Calculated properties

Within PET-OMat-S (machine-learned potential), MgPb3S2Se2 (R3m) is found to have a bulk modulus of 50 GPa. Within DFT (PBEsol), ErPd2Si2 (I4/mmm) is found to have a magnetic moment of 0.50 μB per atom. Measurements on ErPd2Si2 (I4/mmm) find a saturation moment per atom of 1.52 μB (single crystal, in a saturating field, along c, 1.8 K, vibrating-sample magnetometry at 120 kOe along the easy c axis).